- CaPd6Bi [P-6m2]: r2SCAN total magnetic moment per atom 0.00 μB/atom
- C₂H₇N [P2₁/c]: r2SCAN+rVV10 H–N nearest-neighbor distance 1.02 angstrom, C–H nearest-neighbor distance 1.09 angstrom
- Ca₄N₂ClI [P-6m2], -3% uniaxial strain along [11-20]: PET-OMat-S (machine-learned potential) volume 20.9 A^3/atom
- AgAlSiSe₄ [I-4], B replacing Si (B_Si): r2SCAN+rVV10 with HSE06 band edges number of unpaired electrons per defect of charge 0 1, number of unpaired electrons per defect of charge -1 0.00
- Sn₂PbSi [P-6m2]: LDA lowest optical-branch frequency at the BZ center (negative for an imaginary mode) 23.27 1/cm
- Rb₄EuBr₆ [R-3c]: r2SCAN+rVV10 electron effective mass 0.37 m_0
- Mg2SnSiN4 [I-42m], at 3 GPa: PBEsol+D3 electron effective mass 0.25 m_0
- TiRhPtIn [I-4m2]: HSE06 (remark: doubtful: it includes the strain energy of another functional's geometry) formation energy -0.91 eV atom⁻¹
- Cs2K2ZnBi2 [R-3m]: r2SCAN (remark: without LO-TO splitting) highest Γ-point phonon frequency 249 1/cm
- MnCo₄Ni₈ [C2/m], (100)-oriented surface, 3.9 Å film: PBEsol E_surf 2.92 J m⁻²
- amorphous As38Ge22Te40: r2SCAN+rVV10 (remark: a learned potential made the glass; this method failed its lab check; its conductivities tend to be low) AF thermal conductivity at 300 K 0.140 W m-1 K-1, Dth at 300 K 0.107 mm²/s
- Ag₃NbSe₄ [P-43m]: r2SCAN Kurtz–Perry effective second-harmonic generation coefficient dKP 3.36 pm/V, maximum SHG coefficient d for parallel pump and harmonic polarizations 4.59 pm/V, index of refraction 2.347, Miller's rule coefficient Δ 0.037 pm/V
- CsH3F4 [R-3c]: r2SCAN DOS effective mass md* of the conduction band 0.55 m_0, effective conduction band density of states (300 K) 1e+19 cm⁻³, energy separation between the two lowest conduction bands 2.09 eV, mh* 9.2 m_0, hole density-of-states effective mass 18 m_0, valence band effective density of states Nv at 300 K 2e+21 cm⁻³
- ZrSbSe₄ [C2/m]: r2SCAN+rVV10 intensity reflection coefficient at 450 nm 30 %, intensity reflection coefficient at 550 nm 29 %, intensity reflection coefficient at 633 nm 36 %, intensity reflection coefficient at 650 nm 37 %
- potassium chloride (100)/magnesium antimonide (10-11): r2SCAN+rVV10 work of separation W_sep 0.44 J m⁻², d_min (film–substrate) 2.46 angstrom, interface dipole Δ -1.15 eV
- Al₅P₂As₃ [R3m]: optB88-vdW electron effective mass 0.33 m_0
- RbLiMoCl₆ [C2]: r2SCAN+U+rVV10 avg. Bader vol. (Rb) 28.5 Å³, avg. Bader vol. (Li) 3.5 Å³, avg. Bader vol. (Mo) 12.4 Å³, avg. Bader vol. (Cl) 31.8 Å³
- non-crystalline 20.5Y₂O₃-39.8HfO₂-39.8SiO₂ (mol%): r2SCAN with HSE06's shift (remark: a learned potential made the glass) computed band gap energy by the Tauc method 5.903 eV, index of refraction at 633 nm 1.853
- cubic Zn₂Ti₃O₈, vacancy on the Ti sublattice (V_Ti): r2SCAN with HSE06 band edges ε(+4/+3) − Ev 0.13 eV, Ec − ε(+4/+3) 4.29 eV
- Ca(OH)₂ [P-3m1]: r2SCAN elastic stiffness c44 11.9 GPa, elastic stiffness c66 37.0 GPa [experiment: C44 12 GPa (single crystal, Brillouin scattering), C66 31.55 GPa (portlandite)]
- AcSiS₃ [P2₁/c]: r2SCAN+rVV10 shifted to the HSE06 gap refractive index n for 589 nm light polarised nearly normal to the b–c plane 2.44, index of refraction along b at a wavelength of 589 nm 2.45, n (λ = 589 nm, E at 9° to c) 2.48
- LaAl₀.₅Sc₀.₅O₃/La₀.₅Y₀.₅Al₀.₅Sc₀.₅O₃ interface on La₀.₅Y₀.₅Al₀.₅Sc₀.₅O₃(001): a dielectric-dependent hybrid with spin–orbit coupling VBO (LaAl₀.₅Sc₀.₅O₃ − La₀.₅Y₀.₅Al₀.₅Sc₀.₅O₃) 0.026 eV, computed bandgap of LaAl₀.₅Sc₀.₅O₃ 6.567 eV, computed bandgap of La₀.₅Y₀.₅Al₀.₅Sc₀.₅O₃ 6.740 eV
- SrAu₂Al₃ [C2/m]: r2SCAN DOS at the Fermi level (SOC included) 0.36 per eV per atom
- Fe3Pd5 [Cmmm]: r2SCAN Fe phonon band center 164 1/cm, Pd phonon band center 146 1/cm